DFT results

## wurtzite boron phosphide [P63mc]
PBEsol on HSE06 bands + spin-orbit coupling results
remark: doubtful
electron mobility at 300 K (mean over directions): 3398 cm²/(V s)
electron mobility at 300 K (in the basal plane): 2711 cm²/(V s)
electron mobility at 300 K (along c): 4772 cm²/(V s)
electron mobility at 300 K (in the strained plane, on average): 3741 cm²/(V s)
electron mobility at 300 K (normal to the strained plane): 2711 cm²/(V s)
hole mobility at 300 K (mean over directions): 1937 cm²/(V s)
measured: BP (F-43m): electron mobility = 40 cm²/(V s) (300 K), hole mobility = 500 cm²/(V s) (300 K, drift mobility, purest material); BP (zincblende, F-43m): electron mobility = 120 cm²/(V s)

## CoMoP [Pnma]
r²SCAN results
net magnetic moment: 0.05 μB/atom

## PtS [P42/mmc], at 2.5 GPa
GFN1-xTB (tight binding) results
remark: doubtful: it relaxed to a cell whose proportions differ from the given one's by over 8%
volume: 18.2 Å³/atom
measured: PtS (P42/mmc) at ambient pressure: volume = 18.36 Å³/atom (diffraction)

## 4H-SiC [P63mc], +3% uniaxial strain along [0001], other dimensions held
r²SCAN results
static dielectric constant: 10.1
measured: unstrained SiC (4H, P63mc): static permittivity = 10.2

## CoMg3O4 [R-3m]
r²SCAN+U results
formation energy: -2.59 eV/atom

## Na2ZnF4 [P2/c]
r²SCAN results
volume: 13.5 Å³/atom

## CsTe6Zr2 [Immm]
r²SCAN+rVV10, for the best-conducting or the mean polarisation results
photon energy at which transitions between bands give an ε2 of 1 for the best-conducting or the mean polarisation: 1.04 eV
energy of the lowest plasmon for the best-conducting or the mean polarisation: 12.20 eV

## Ni2Sr [P63/mmc]
r²SCAN results
net magnetic moment: 0.16 μB/atom

## UNbO4(OH)2 [P21]
r²SCAN+rVV10 results
remark: the magnetic order is undecided
largest atomic moment: 0.86 μB
magnetisation: 0.00 T
lead of parallel spins over the best other order: -0.5 meV per magnetic atom

## B2BeO7Y2 [P-421m]
HSE06 results
net magnetic moment: 0.00 μB/atom

## BiO6Sr2Ta [P21/c]
r²SCAN results
electronic permittivity by r2SCAN: 5.01

## UCoAs2 [P4/nmm], (001) surface
RPBE results
adsorption energy of H by RPBE: 0.12 eV
adsorption energy of N by RPBE: -1.24 eV
adsorption energy of H less that of N by RPBE: 1.37 eV

## MgHfH4 [P4/mmm]
r²SCAN results
net magnetic moment: 0.00 μB/atom

## ordered Sc0.5In0.5N [P4/mmm]
PBE0 results
theoretical band gap: 2.40 eV

## Mn2O6Ti [P42/mnm]
r²SCAN+U results
density: 4.85 g/cm³
energy above competing phases: 15 meV/atom

## Al2MoN2Zr3 [P3m1]
PBEsol results
volume: 15.2 Å³/atom

## potassium hexachlorotechnetate [Fm-3m]
r²SCAN results
formation energy: -1.65 eV/atom

## ordered TiS1.5Se0.5 [Cm], 2D slab, 2 layers
PBE+D3(BJ) results
cleavage energy: 0.53 J/m2

## PbNbSe2 [P-6m2]
r²SCAN results
phonon-limited resistivity at 300 K along the best direction in r2SCAN: 39.55 μΩ cm
ratio of the highest to the lowest resistivity by direction in r2SCAN: 2.77
phonon-limited resistivity at 77 K by Ziman's formula in r2SCAN: 10.28 μΩ cm
rise of the phonon-limited resistivity with temperature at 300 K in r2SCAN: 0.349 % per K
Drude lifetime of the electrons at 300 K in r2SCAN: 5.5 fs
plasma energy in r2SCAN: 4.22 eV

## half-Heusler HfNiSi
PBEsol results
hole mass (harmonic mean over directions): 0.712 m_e
shear modulus (Hill average): 95.00 GPa
Young's modulus (Hill average): 239.8 GPa
elastic constant C11: 295.4 GPa
elastic constant C12: 104.3 GPa

## BaHgS2 [Pmc21]
HSE06 results
theoretical band gap: 1.98 eV

## LiMgMn2Te4 [I-4]
r²SCAN results
density: 4.28 g/cm³
energy above competing phases: 74 meV/atom
cohesive energy: 3.06 eV/atom
states at Fermi level: 0.43 per eV per atom

## KBF4 [F-43m]
r²SCAN+rVV10 results
density: 2.17 g/cm³
energy above competing phases: 131 meV/atom
cohesive energy: 4.95 eV/atom
measured: KBF4 (avogadrite, Pnma): density = 2.5 g/cm³

## LiP2S6Ti [C2]
r²SCAN+rVV10 results
largest atomic moment: 0.75 μB
magnetisation: 0.00 T
lead of parallel spins over the best other order: -1 meV per magnetic atom

## ordered GaSe0.5S0.5 [P63mc], 2D slab, 4 layers
r²SCAN+D3(BJ) results
cleavage energy: 0.28 J/m2

## Ni3Tl2S2 [R-3m], element: Ni
PET-OMAD, harmonic (on a structure that the potential relaxed and DFT didn't) results
lowest optical phonon at Γ (negative if imaginary) by a learned potential: 57 cm⁻¹
highest phonon at Γ without the LO shift by a learned potential: 394 cm⁻¹
lowest phonon among the waves that double the cell (negative if imaginary) by a learned potential: 42 cm⁻¹
most imaginary phonon (negative, or 0 if there is none) by a learned potential: 0 cm⁻¹
top of the phonon spectrum by a learned potential: 397 cm⁻¹
mean phonon frequency by a learned potential: 174 cm⁻¹

## monoclinic arsenic triselenide [P21/c], 2D slab, 2 layers
r²SCAN+D3(BJ) results
cleavage energy: 0.35 J/m2

## ordered Ga0.2Al0.8P(100) surface [Imm2], 3.9 Å film
PBE results
surface energy: 0.69 J/m2

## rock-salt tin telluride [Fm-3m]
vdW-DF-cx results
net magnetic moment: 0.00 μB/atom

## face-centered cubic platinum, -0.5% biaxial strain in the (001) plane
GFN1-xTB (tight binding) results
volume: 17.3 Å³/atom
measured: unstrained Pt (Fm-3m): volume = 15.08 Å³/atom (diffraction)

## YHSe [P-6m2], (10-11) surface, another cut
r²SCAN+rVV10 results
remark: may be polar
surface energy: 1.72 J/m2

## SbTa [P-6m2]
r²SCAN+rVV10 results
formation energy: 0.00 eV/atom